formula & symmetry & functional & result & lab value \\
\hline
rhombohedral NaNiP$_{3}$O$_{9}$ & #146 & r2SCAN+U & Curie temperature 1.4 K; mean field temperature 2.1 K; Curie Weiss temperature 2.1 K; magnon bandwidth 1.3 meV; spin wave stiffness 2.3 meV Å²; exchange stiffness 0.01 pJ/m & - \\
spinel CdCr2Se4 & Fd-3m & DFT (r2SCAN) & Curie temperature 169 K; mean field temperature 298 K; Curie Weiss temperature 298 K; magnon bandwidth 78 meV; spin wave stiffness 77 meV Å²; exchange stiffness 1.2 pJ/m & Curie temperature 130 K, Curie-Weiss temperature 210 K (spinel), spin stiffness 33.5 meV Å² (from 0.35 to 5 K, from the magnons' heat capacity, on a polycrystal) \\
YCrW2O8 & P2/c & r2SCAN+U & Curie temperature 108 K; mean field temperature 185 K; Curie Weiss temperature 131 K; magnon bandwidth 116 meV; spin wave stiffness 86 meV Å²; exchange stiffness 1.2 pJ/m & - \\
hexagonal Mn$_{3}$TiO$_{8}$ & #186 & r2SCAN+U & Curie temperature 47 K; mean field temperature 115 K; Curie Weiss temperature 115 K; magnon bandwidth 34 meV; spin wave stiffness 15 meV Å²; exchange stiffness 0.44 pJ/m & - \\
Mg2InWO6 & P1 & r2SCAN+U & Curie temperature 8.3 K; mean field temperature 11 K; Curie Weiss temperature 11 K; magnon bandwidth 8.6 meV; spin wave stiffness 24 meV Å²; exchange stiffness 0.09 pJ/m & - \\
triclinic SrCr(PO$_{4}$)$_{2}$ & #2 & r2SCAN+U & Curie temperature 4.6 K; mean field temperature 25 K; Curie Weiss temperature 25 K; magnon bandwidth 13 meV; spin wave stiffness 5.1 meV Å²; exchange stiffness 0.03 pJ/m & - \\
CaY2VO6 & P1 & r2SCAN+U & Curie temperature 1.4 K; mean field temperature 1.9 K; Curie Weiss temperature 1.9 K; magnon bandwidth 1.9 meV; spin wave stiffness 5.7 meV Å²; exchange stiffness 0.02 pJ/m & - \\
rhombohedral Rb$_{4}$NaF$_{6}$ & #167 & DFT (r2SCAN) & Curie temperature 40 K; mean field temperature 89 K; Curie Weiss temperature 89 K; magnon bandwidth 529 meV & - \\